{"formula": "rock-salt LaSb", "case": "under biaxial strain of -3% in the (001) plane", "xc": "PBEsol", "cell volume per atom [A^3/atom]": 31.8, "observed": "unstrained LaSb (Fm-3m): volume = 34.35 Å³/atom (diffraction)"}
{"formula": "beta-cristobalite O₂Si", "sg": "No. 122", "xc": "PET-OMAD-S (machine-learned potential)", "cell volume per atom [A^3/atom]": 15.2, "observed": "O2Si (P3221): volume = 12.54 Å³/atom (diffraction)"}
{"formula": "Li₃Sb", "sg": "No. 225", "case": "under biaxial strain of +1.6% in the (001) plane", "xc": "PBEsol", "cell volume per atom [A^3/atom]": 17.4, "observed": "unstrained Li3Sb (Fm-3m): volume = 17.64 Å³/atom (diffraction)"}
{"formula": "CoNZr", "sg": "No. 129", "xc": "r²SCAN", "cell volume per atom [A^3/atom]": 12.1}
{"formula": "BaEuS₆", "sg": "No. 81", "xc": "r²SCAN", "cell volume per atom [A^3/atom]": 23.4}
{"formula": "Ru₂Ta₃W", "sg": "No. 123", "xc": "MACE-MPA-0 (machine-learned potential)", "cell volume per atom [A^3/atom]": 16.4}
{"formula": "fcc Ir", "case": "under biaxial strain of +3% in the (001) plane", "xc": "r²SCAN", "cell volume per atom [A^3/atom]": 14.7, "observed": "unstrained Ir (Fm-3m): volume = 14.15 Å³/atom (diffraction)"}
{"formula": "Al₃InPd₂", "sg": "No. 42", "case": "under biaxial strain of -2% in the (100) plane", "xc": "MACE-MPA-0 (machine-learned potential)", "cell volume per atom [A^3/atom]": 16.8}
{"formula": "LuZn₂", "sg": "No. 74", "xc": "r2SCAN+rVV10", "cell volume per atom [A^3/atom]": 18.2}
{"formula": "double perovskite Ba₂InO₆Sb", "xc": "r²SCAN", "cell volume per atom [A^3/atom]": 14.3}
{"formula": "PdPtS₂", "sg": "No. 84", "xc": "r²SCAN", "cell volume per atom [A^3/atom]": 17.4}
{"formula": "hexagonal B₂Mg", "xc": "PBE", "cell volume per atom [A^3/atom]": 9.6, "observed": "volume = 9.68 Å³/atom (diffraction)"}
{"formula": "Zn2SeTe", "sg": "P-4m2", "case": "-1.2% biaxial strain in the (001) plane", "xc": "MACE-MPA-0 (machine-learned potential)", "cell volume per atom [A^3/atom]": 26.5}
{"formula": "InN₄ScY₂", "sg": "No. 47", "xc": "SevenNet-0 (machine-learned potential)", "cell volume per atom [A^3/atom]": 13.7}
{"formula": "AcCs₃F₆", "sg": "No. 146", "xc": "r²SCAN", "cell volume per atom [A^3/atom]": 26.9}
{"formula": "BPdPt₂", "sg": "No. 63", "case": "spin-paired calculation", "xc": "r²SCAN", "cell volume per atom [A^3/atom]": 13.2}
{"formula": "K2PtTe", "sg": "Cmcm", "xc": "r²SCAN", "cell volume per atom [A^3/atom]": 30.9}
{"formula": "FeSiTc₂", "sg": "No. 225", "xc": "PBE", "cell volume per atom [A^3/atom]": 13.0}
{"formula": "half-Heusler LiMgP", "sg": "F-43m", "xc": "PBEsol", "cell volume per atom [A^3/atom]": 17.7}
{"formula": "Li₅N₄Re", "sg": "No. 59", "xc": "r²SCAN", "cell volume per atom [A^3/atom]": 10.7}
{"formula": "Co₂S₁₅Se₃", "sg": "No. 146", "xc": "PBE", "cell volume per atom [A^3/atom]": 27.6}
{"formula": "rock-salt SY", "sg": "No. 225", "xc": "PBE", "cell volume per atom [A^3/atom]": 21.1, "observed": "volume = 20.65 Å³/atom (diffraction)"}
{"formula": "CuInSc", "sg": "No. 189", "xc": "r²SCAN", "cell volume per atom [A^3/atom]": 18.4}
{"formula": "Li2HfS3", "sg": "C2/m", "xc": "r2SCAN+rVV10", "cell volume per atom [A^3/atom]": 17.5}
{"formula": "ReTi", "sg": "No. 221", "xc": "LDA", "cell volume per atom [A^3/atom]": 14.3, "observed": "volume = 14.95 Å³/atom (diffraction)"}
{"formula": "face-centered cubic Rh", "case": "at 10 GPa", "xc": "PET-OMAD-S (machine-learned potential)", "cell volume per atom [A^3/atom]": 13.0, "observed": "Rh (Fm-3m) at ambient pressure: volume = 13.75 Å³/atom (diffraction)"}
{"formula": "alpha2-AlTi₃", "xc": "r²SCAN", "cell volume per atom [A^3/atom]": 16.6, "observed": "volume = 16.72 Å³/atom (300 K, diffraction)"}
{"formula": "rock-salt SSr", "sg": "No. 225", "xc": "LDA", "cell volume per atom [A^3/atom]": 25.9, "observed": "volume = 27.14 Å³/atom (diffraction)"}
{"formula": "LaOBr", "sg": "P4/nmm", "xc": "r2SCAN+D3", "cell volume per atom [A^3/atom]": 21.3, "observed": "volume = 21.31 Å³/atom (diffraction)"}
{"formula": "RbO", "sg": "P63/mmc", "xc": "SCAN", "cell volume per atom [A^3/atom]": 20.4}
{"formula": "211 MAX phase AlCNb₂", "xc": "PBEsol", "cell volume per atom [A^3/atom]": 14.3}
{"formula": "CHf₃N₂", "sg": "No. 164", "xc": "PBEsol+SOC", "cell volume per atom [A^3/atom]": 11.7}